When MgGa2SnN4 (Pmm2) is calculated with r2SCAN meta-GGA (remark: doubtful), the hole mass (harmonic mean over directions) is 1.212 m_e. We ran r2SCAN meta-GGA on MgGa5 (Cm) and found that its calculated band gap is 0.0 eV. We ran HSE06 hybrid DFT on K3CeAc3O8 (R-3m) and found that its calculated least direct gap is 4.33 eV, its calculated band gap with spin-orbit coupling is 3.90 eV and its calculated least direct gap with spin-orbit coupling is 3.94 eV. When Au2Cu2Sn (I4mm) is calculated with MACE-MPA-0 (machine-learned potential), the volume is 17 Å³/atom. When Pd6AlBi (P4/mmm) is calculated with r2SCAN meta-GGA, the absorption of a small sphere in water (400 to 700 nm) is 11 μm²/μm³ and the absorption of a small sphere in water (700 to 1350 nm) is 3.0 μm²/μm³. When Sc2Sb (I4/mmm) is calculated with r2SCAN meta-GGA, the unscreened plasma energy of free electrons is 2.89 eV, the least unscreened plasma energy over polarisations is 2.41 eV, the lowest plasmon is 15.20 eV, the sunlight absorbed by an opaque piece is 57 %, the daylight through a 10 nm film is 43 % and the width of hyperbolic range is 0.00 eV. We ran r2SCAN meta-GGA on Ga2GeO5 (Pnnm) (at T = 300 K) and found that its frequency below which heat is carried (50%) is 73 cm-1 and its frequency below which heat is carried (90%) is 277 cm-1. We ran r2SCAN+rVV10 on Sr3CaPa2P6 (C2/m) and found that its energy above hull is 0.0 meV/atom, its cohesive energy is 5.04 eV/atom, its density is 5.07 g/cm³ and its formation energy with spin-orbit coupling is -1.469 eV/atom. When BaAg2GeTe4 (I222) is calculated with r2SCAN+rVV10, the interband ε2 (0.5 eV) is 1.4, the interband ε2 (0.75 eV) is 0.74, the interband ε2 (1 eV) is 0.73, the interband ε2 (1.25 eV) is 1.1, the interband ε2 (1.5 eV) is 1.6 and the interband ε2 (2 eV) is 3.8. When the olivine-type BeAl2O4(101)/orthorhombic ZnSiN2(010) interface is calculated with r2SCAN+rVV10 with HSE06 band edges, the valence offset (film less substrate) is -1.36 eV and the conduction offset (film less substrate) is 2.17 eV. We ran DFT (PBEsol) on MnPt3 (I4/mmm) and found that its current weighted mean free path at 300 K is 8.1 nm and its size of the currents spin polarisation is 0.0 %. When Ti2MoSn (Cmcm) is calculated with r2SCAN meta-GGA (remark: metallic, and in good metals electrons carry most of the heat), the bulk over shear modulus is 1.99, the longitudinal sound speed is 5.80 km/s, the transverse sound speed is 3.18 km/s, the mean sound speed is 3.54 km/s, the Debye temperature is 409 K and the minimum lattice thermal conductivity is 1.0 W/(m K). When RbCa(CO3)F (P-62m) is calculated with r2SCAN meta-GGA, the largest Pockels coefficient is 2.12 pm/V, the largest n3r is 8.14 pm/V and the largest n3r over the permittivity along the field is 0.98 pm/V. When ZnRu2O5 (Pmn21) is calculated with r2SCAN meta-GGA, the volume is 11 Å³/atom. When Mg on Cu's site in Y3CuSiS7 (P63) (in the growth that favours it most) is calculated with r2SCAN with HSE06 band edges (remark: further charges may be stable), the formation energy with Fermi level in mid gap is 0.73 eV. When the Ag2CuPS4 (101) surface (I-4) (outermost layer half a layer of Ag, subsurface S) is calculated with r2SCAN meta-GGA, the mean surface energy is 0.30 J/m² and the mean tensile surface stress averaged over directions is -0.4 N/m. We ran r2SCAN+U on HoCrO4 (I4122) and found that its volume is 13 Å³/atom. As measured, HoCrO4 (I41/amd) has a volume of 13.21 Å³/atom (diffraction). We ran HISS on a (0001) film of Rh2Pd3 (about 11 Å thick ({111} on the underlying cubic axes), with Ru for the outermost Rh) and found that its calculated band gap is 0.0 eV. We ran r2SCAN+rVV10 on Tl2WO4 (C2221) and found that its magnetic moment is 0.0 μB/atom. When RbPuAu2Sb2 (P-3m1) is calculated with r2SCAN+rVV10, the quadrupole coupling size (Sb) is 331 MHz and the highest NQR line (Sb) is 99.3 MHz. We ran HSE06 hybrid DFT on a vanadium-on-scandium substitution in Sr2ScTaO6 (P21/c) and found that its transition level above valence band (+2/+1) is 1.68 eV, its transition level below conduction band (+2/+1) is 3.42 eV, its transition level above valence band (+1/0) is 2.51 eV, its transition level below conduction band (+1/0) is 2.59 eV, its transition level above valence band (0/-1) is 3.90 eV and its transition level below conduction band (0/-1) is 1.20 eV. When C17H13BF2N2O (P-1) is calculated with r2SCAN+SOC, the r2SCAN gap with the coupling is 1.93 eV. We ran HSE06 hybrid DFT on amorphous 63.9SiO2·18.4La2O3·17.7Y2O3 (remark: a learned potential made the glass) and found that its calculated gap with tail states is 5.793 eV. We ran r2SCAN with HSE06 band edges on the Se_P defect in Ag3P11 (Cm) (Wyck. 2a, frac. coords. 0.81 0 0.04) and found that its zero phonon line (hole capture at charge 0) is 0.91 eV, its relaxation energy (hole capture at charge 0) is 0.47 eV, its mean phonon energy (hole capture at charge 0) is 20 meV, its lower bound on the Huang Rhys factor (hole capture at charge 0) is 23.1, its classical barrier to nonradiative capture (hole capture at charge 0) is 0.11 eV and its emission peak if radiative (hole capture at charge 0) is 0.45 eV.